Calculated properties

- rhombohedral ordered YIn0.5Al0.5O3 (space group R3): GGA-PBEsol me* 0.43 m_0
- Ca2MgWO6 (space group Fm-3m): vdW-DF2 (remark: doubtful) me* 1.22 m_0
- BAl2P2As (space group I-4m2): revPBE me* 0.33 m_0
- orthorhombic CdInPS (space group Pmn21): r²SCAN me* 0.12 m_0
- rhombohedral RbLaS2 (space group R-3m): TASK me* 0.79 m_0
- rhombohedral silver bifluoride (space group R-3m): GGA-PBE me* 0.58 m_0
- rocksalt cesium fluoride, under 1 GPa pressure: TASK me* 0.58 m_0
- K3Sb (space group P63/mmc): r²SCAN+rVV10 me* 0.18 m_0
- trigonal HfSiC2 (space group P3m1): GLLB-SC me* 0.41 m_0
- layered lithium cobalt oxide: GGA-PBE me* 1.56 m_0
- ScAuSi (space group F-43m): GGA-PBEsol me* 0.63 m_0
- tetragonal silver bromide (space group P4/nmm): r²SCAN me* 0.27 m_0 [experimental value: AgBr (Fm-3m): electron mass = 0.2818 m_e (cyclotron resonance)]
- cubic HfPtSi (space group F-43m): vdW-DF-C09 me* 1.02 m_0
- rhombohedral ordered AlAs0.5Sb0.5 (space group R3m): GGA-PBEsol me* 0.08 m_0
- rhombohedral SbAsBr6 (space group R3): r²SCAN+D3 me* 1.06 m_0
- orthorhombic Tl2Ba2O5 (space group Pnma): r²SCAN me* 1.06 m_0
- monoclinic RbSbO2 (space group C2/c): r²SCAN me* 0.94 m_0
- tetragonal ordered Ge0.5Si0.5O2 (space group I-4): r²SCAN me* 0.54 m_0
- inverse perovskite potassium auride oxide, (001) in-plane biaxial strain of -0.5%: r²SCAN (remark: doubtful) me* 0.38 m_0
- β-silicon nitride: r²SCAN me* 0.51 m_0 [experimental value: Si3N4 (amorphous): electron mass = 0.5 m_e (film, approximate value)]
- orthorhombic BaGaSbO (space group Cmcm): r²SCAN me* 0.15 m_0
- monoclinic ordered Sn0.5Ge0.5Sb2S4 (space group Cm), same cell size and shape as SnGeSb4Se8: GGA-PBEsol me* 0.30 m_0
- rhombohedral Cd2ScSbO6 (space group R3): r²SCAN me* 0.32 m_0
- cubic lithium bismuthide (space group Fm-3m): GGA-PBEsol me* 0.35 m_0